r2SCAN predicts that SrNiUS4 (P2_1/m, no. 11) has a μ0M of 0.092 T and a Fermi-level spin polarization of 76 %. In the lab, K2O (Fm-3m) shows a volume of 22.22 Å³/atom (diffraction). PBEsol gives K2O (Pnma) an atomic volume of 19.8 Å3/atom. r2SCAN gives Zr6FeRu5 (Immm, no. 71) (remark: metallic, and in good metals electrons carry most of the heat) a bulk modulus divided by modulus of rigidity of 2.28, a longitudinal sound velocity of 5.68 km/s, a transverse sound velocity of 2.99 km/s, an average speed of sound of 3.34 km/s, a Debye temperature (ΘD) of 386 K and a κ_min of 0.98 W/(m·K). HSE06 predicts that KGe2VCl8 (P-1, no. 2) has a computed energy gap of 2.33 eV.